{"formula": "Ba3RhPt6B2", "sg": "R-3m", "xc": "r²SCAN", "interband contribution to ε2 at 3 eV": 11, "interband contribution to ε2 at 5 eV": 7.0}
{"formula": "TiCu2Al", "sg": "Fm-3m", "xc": "LDA", "cell volume per atom [Å^3/atom]": 12.8, "lab value": "volume = 13.66 Å³/atom (diffraction)"}
{"formula": "Sr4Sn3O10", "sg": "I4/mmm", "xc": "r²SCAN", "E_f [eV/atom]": -2.53}
{"formula": "V3Zn2", "sg": "#139", "case": "+1% [110] uniaxial strain", "xc": "N12", "theoretical bandgap [eV]": 0.00}
{"formula": "Mg2Ga2Se5", "sg": "#164", "xc": "r2SCAN+rVV10", "bulk modulus B [GPa]": 40}
{"formula": "Ti3Pb", "sg": "#223", "xc": "HSE", "magnetization M [μB per atom]": 0.93}
{"formula": "Li10Mg4O9", "sg": "#137", "xc": "r²SCAN", "dNN(Li–O) [Å]": 1.90, "dNN(Mg–O) [Å]": 1.95}
{"formula": "Bi2Ti2O7", "sg": "#12", "xc": "r²SCAN", "mean Bader basin volume V_Bader of Bi [Å³]": 19.4, "mean Bader basin volume V_Bader of Ti [Å³]": 8.1, "mean Bader basin volume V_Bader of O [Å³]": 15.1}
{"formula": "Na2CdSnS4", "sg": "#82", "xc": "r2SCAN+rVV10", "energy above the hull (EAH) [meV per atom]": 49, "atomization energy per atom [eV/atom]": 3.36, "density [g/cm³]": 3.25, "formation energy per atom including spin-orbit coupling [eV/atom]": -0.936}
{"formula": "face-centered cubic Pd (100)/cubic NaCl (100) interface", "xc": "r2SCAN+rVV10", "remark": "this method failed a lab check: work of separation", "work of separation [J m-2]": 0.667}
{"formula": "RhIn5", "sg": "#51", "xc": "r²SCAN", "elastic stiffness constant C11 [GPa]": 116, "elastic stiffness constant C12 [GPa]": 46.0, "elastic stiffness constant C13 [GPa]": 54.9, "elastic stiffness constant C22 [GPa]": 82.1, "elastic stiffness constant C23 [GPa]": 62.2, "elastic stiffness constant C33 [GPa]": 96.0}
{"formula": "K3BiTe3", "sg": "P213", "xc": "r2SCAN+rVV10", "average electron effective mass [m_e]": 2.20}
{"formula": "Rb3ClBr2", "sg": "P-3m1", "case": "at 0.5 GPa", "xc": "r²SCAN", "static εr": 4.6}
{"formula": "RbHgTlTe", "sg": "#216", "xc": "r2SCAN+rVV10", "average electron effective mass [m_e]": 0.45}
{"formula": "HoRuGa3", "sg": "Pm-3m", "xc": "r²SCAN", "electron–phonon coupling constant λ": 0.41, "percentage of the electron-phonon coupling constant λ from the three lowest branches [%]": 16, "Tc (superconducting, no 4f moments) [K]": 0.27, "superconducting critical temperature Tc in anisotropic theory with 4f magnetism ignored [K]": 0.26, "McMillan Tc neglecting 4f magnetic moments [K]": 0.32, "superconducting Tc^AD with 4f magnetism ignored [K]": 0.33}
{"formula": "SrMgAl4", "sg": "#191", "case": "-1% [11-20] uniaxial strain", "xc": "GGA-PBEsol", "mean density of states in a window of roughly ±0.2 eV centred on EF [states/eV per atom]": 0.506}
{"formula": "orthorhombic NdNiO3", "xc": "r2SCAN+U", "real part of the relative permittivity at 633 nm": 0.97, "imaginary permittivity ε″ at 633 nm": 3.6}
{"formula": "Cd3HgS4", "sg": "#160", "xc": "GGA-PBEsol", "theoretical bandgap [eV]": 0.43}
{"formula": "RuO2", "sg": "#12", "xc": "HSE", "largest sphere-integrated Ru moment magnitude [Bohr magnetons]": 1.06}
{"formula": "CdI2-type VI2", "sg": "#164", "case": "for T = 600 K", "xc": "r2SCAN+U+rVV10", "upper cut-off frequency enclosing 50% of the integrated spectral thermal conductivity κ(ω) for 100 nm grains [cm-1]": 52, "upper cut-off frequency enclosing 90% of the integrated spectral thermal conductivity κ(ω) for 100 nm grains [cm-1]": 78}
{"formula": "Co4Al3Si", "sg": "#123", "xc": "GGA-PBEsol", "mean density of states in a window of roughly ±0.4 eV centred on EF [states/eV per atom]": 0.533, "spin polarisation in the vicinity of the Fermi level [%]": 9.82, "largest atomic spin magnetic moment [Bohr magnetons]": 0.445, "MAE (positive for easy axis) [meV per atom]": 0.000, "magnetocrystalline anisotropy constant K (K > 0 for an easy axis) [MJ/m³]": -0.005, "local orbital moment on the most magnetic species [Bohr magnetons]": 0.007}
{"formula": "La2Ir2Ga", "sg": "#15", "xc": "r²SCAN", "elastic stiffness constant C44 [GPa]": 24.8, "elastic stiffness constant C55 [GPa]": 26.6, "elastic stiffness constant C66 [GPa]": 25.0, "elastic stiffness constant C15 [GPa]": -6.9, "elastic stiffness constant C25 [GPa]": 7.5, "elastic stiffness constant C35 [GPa]": 1.7}
{"formula": "HfSn(PO4)2", "sg": "#12", "case": "conduction-band electrons", "xc": "r2SCAN + spin-orbit coupling", "Seebeck coefficient S at room temperature and doping concentration 1e+18 cm⁻³ [μV K⁻¹]": -739, "Seebeck coefficient S at room temperature and doping concentration 1e+19 cm⁻³ [μV K⁻¹]": -541, "Seebeck coefficient S at room temperature and doping concentration 1e+20 cm⁻³ [μV K⁻¹]": -342, "Seebeck coefficient S at room temperature and doping concentration 1e+21 cm⁻³ [μV K⁻¹]": -143}
{"formula": "Y2ZrScP2", "sg": "#71", "case": "under biaxial strain of -0.8% in the (001) plane", "xc": "r²SCAN", "lowest zone-center optical phonon frequency (negative if imaginary) [cm-1]": 125.6}